Simulation summary

crystal  space group  system  theory  remark  result  observed
Pb₃S₂BrCl  Cm  -  DFT-LDA  -  mean electron mass 0.30 m_e  -
Y₂ZnS₄  Pnma  temp. 600 K  DFT (r2SCAN)  -  frequency below which heat is carried (50%) 39 cm-1; frequency below which heat is carried (90%) 108 cm-1  -
cubic BAs  F4̄3m  Ga substitutional on B (Ga_B), 1/16 substitution  hybrid DFT (HSE06)  -  computed widest gap near the Fermi level 1.781 eV; computed gap between filled and empty levels 1.781 eV  undoped BAs (cubic (zinc blende), F-43m): band gap 1.82 eV (single crystal, 300 K, UV-visible absorption)
InGaP₂(100) [zincblende (110)] covered by AlInP₂(112) [zincblende (110)], lattice match 4  -  -  r2SCAN+rVV10 with dielectric-dependent hybrid r2SCAN band edges  not checked against measurements  valence offset (film less substrate) -0.33 eV; conduction offset (film less substrate) 0.15 eV  -
LaCuAg  C2/m  -  DFT (r2SCAN)  -  energy of formation -0.23 eV/atom  -
rock-salt NbC  Fm3̄m  -  DFT-LDA  -  density of states within about 0.2 eV of the Fermi level 0.370 states/eV per atom; mean Fermi velocity 8.015 10⁵ m/s  -
Ba₂SrTi₂O₇  I4/mmm  electrons in the conduction band  r2SCAN + spin-orbit coupling  -  highest power factor over relaxation time (300 K) 8.1 ×10¹⁰ W/(m K² s); highest power factor over relaxation time (600 K) 19 ×10¹⁰ W/(m K² s); highest power factor over relaxation time (900 K) 29 ×10¹⁰ W/(m K² s)  -
LuNi₂Ge₂  I4/mmm  (103) facet, spin-paired calculation  r2SCAN+rVV10  -  surface energy 1.43 J/m2  -
ScCu4Ag  F-43m  -  DFT (r2SCAN)  -  unscreened plasma energy of free electrons 4.22 eV; lowest plasmon 9.75 eV; plasmonic quality −ε1/ε2 at 633 nm 0.38; sunlight absorbed by an opaque piece 36 %; daylight through a 10 nm film 28 %; mean interband ε2 from 800 to 2500 nm 34  -
LaNi2Sn  Pnma  -  DFT (r2SCAN)  -  absorption of a small sphere in water (400 to 700 nm) 16 μm²/μm³; absorption of a small sphere in water (700 to 1350 nm) 4.3 μm²/μm³  -
Na₃Ce₂SmS₆  C2/m  -  DFT (r2SCAN)  4f levels left out  computed band gap 0.76 eV  -
SrAgTeF  P4/nmm  -  DFT (r2SCAN)  -  field gradient Vzz (Ag) -1.89 ×10²¹ V/m²; field gradient's asymmetry (Ag) 0.00; field gradient Vzz (Sr) 3.74 ×10²¹ V/m²; field gradient's asymmetry (Sr) 0.00; quadrupole coupling size (Sr) 27.6 MHz; highest NQR line (Sr) 4.60 MHz  -
BaMgAl₃  I4̄m2  -  DFT (r2SCAN)  -  elastic constant (C11) 85.1 GPa; elastic constant (C12) 26.4 GPa; elastic constant (C13) 29.7 GPa; elastic constant (C33) 88.4 GPa; elastic constant (C44) 47.7 GPa; elastic constant (C66) 36.6 GPa  -
Ca₄EuO(BO₃)₃  Cm  -  r2SCAN shifted to the HSE06 gap  -  refractive index at 589 nm (along b) 1.68; refractive index at 589 nm (at 23° from a) 1.69; refractive index at 589 nm (at 35° from c) 1.70  -
C₅H₇BClNO₂  Pc  -  r2SCAN+rVV10  -  computed least direct gap slope with log volume 0.26 eV; hydrostatic bulk modulus 15.9 GPa  -
Cs₂S(001) covered by SrAgP(101̄2)  -  -  r2SCAN+rVV10 with HSE06 band edges  -  valence offset (film less substrate) 2.29 eV; conduction offset (film less substrate) 0.01 eV  -
CdGeTeO₆  P312  neutral Cd interstitial (Cdᵢ), 27-atom supercell, referenced to the pure elements  LAK  doubtful: it includes the strain energy of another functional's geometry  defect formation energy 3.56 eV  -
Sc3GaSi2  Immm  -  r2SCAN+D3(BJ)-ATM  -  volume 18.4 Å³/atom  -
Gd₂FeNi  P6₃/mmc  -  DFT (r2SCAN)  -  shear modulus 22 GPa; Young's modulus 57 GPa  -
Zr3Ti3NiAs2  P-62m  -  DFT (r2SCAN)  -  electrons per atom (filled shells, As 4s) 1.5; band centre from the Fermi level (filled shells, As 4s) -11.81 eV; electrons per atom (filled shells, As 4p) 3.8; band centre from the Fermi level (filled shells, As 4p) -3.97 eV  -
D022 TiAl3  I4/mmm  Al migration by the vacancy mechanism, path: the easiest that leads in all three directions  r2SCAN on a learned potential's paths  -  migration barrier in all three directions 1.35 eV  -
zinc-blende MgTe  -  uniaxial strain ∥ [111]: -4.5%  DFT (PBEsol)  -  median energy of the optical transitions 4.872 eV; energy relative to the unstrained cell 8.983 meV/atom; uniaxial stress, positive in tension -1.789 GPa  -
half-Heusler TaPtGa  -  -  DFT (r2SCAN)  -  mean electron mass 0.25 m_e  -
LiCdPO₄  Pna2₁  -  DFT (r2SCAN)  -  energy above hull 0.0 meV/atom; cohesive energy 4.74 eV/atom; density 4.39 g/cm³  -
ordered Ba₁.₅Sr₀.₅Pt  C2/m  -  r2SCAN+rVV10  -  elastic constant (C44) 7.1 GPa; elastic constant (C55) 8.5 GPa; elastic constant (C66) 9.2 GPa; elastic constant (C15) 3.5 GPa; elastic constant (C25) 2.3 GPa; elastic constant (C35) 6.2 GPa  -
MgIn₈Sn₂  P4/mmm  -  DFT (r2SCAN)  -  width of hyperbolic range 0.00 eV; mean interband ε2 from 800 to 2500 nm 100  -
ordered Hg₀.₃₇₅Zn₀.₆₂₅S₀.₆₂₅Se₀.₃₇₅  P3m1  (0001) biaxial strain, ε_∥ = +2.4%, ε_⊥ = 0  PET-OMAD-S (machine-learned potential)  -  energy relative to the unstrained cell 10.52 meV/atom; mean in-plane stress, positive in tension 2.960 GPa  -
ScNbSi₂O₈  I4̄m2  temp. 600 K  DFT (r2SCAN)  -  lattice thermal conductivity 7.7 W/(m K); isotopically pure lattice thermal conductivity 7.7 W/(m K); lattice thermal conductivity in 100 nm grains 6.1 W/(m K); lattice thermal diffusivity 2.2 mm²/s; isochoric heat capacity 3.49 MJ/(m³ K); heat capacity weighted anharmonic linewidth percent of frequency 2.2  -
CuAu-ordered Ga₀.₅Al₀.₅N  P4̄m2  N interstitial (Nᵢ)  hybrid DFT (HSE06)  -  transition level above valence band (+2/+1) 0.42 eV; transition level below conduction band (+2/+1) 3.74 eV; transition level above valence band (+1/0) 2.00 eV; transition level below conduction band (+1/0) 2.17 eV; transition level above valence band (0/-1) 3.11 eV; transition level below conduction band (0/-1) 1.06 eV  -
ilmenite-type ZnGeO3  R-3  Li on Zn's site, in the growth that favours it most  r2SCAN with HSE06 band edges  -  formation energy with Fermi level in mid gap 0.73 eV  -
BaTi₂O₅  Pnma  free holes  HSE06 + spin-orbit coupling  The holes are so heavy that they may hop rather than move in bands, which the calculation assumes  Seebeck coefficient at 300 K (doping 1e+18 per cm³) 766 μV/K; Seebeck coefficient at 300 K (doping 1e+19 per cm³) 567 μV/K; Seebeck coefficient at 300 K (doping 1e+20 per cm³) 369 μV/K; Seebeck coefficient at 300 K (doping 1e+21 per cm³) 169 μV/K  -
BeCdO₂  I4̄2d  uniaxial strain ∥ [100]: +1%  SCAN+rVV10  -  energy relative to the unstrained cell 0.445 meV/atom; uniaxial stress, positive in tension 1.431 GPa  -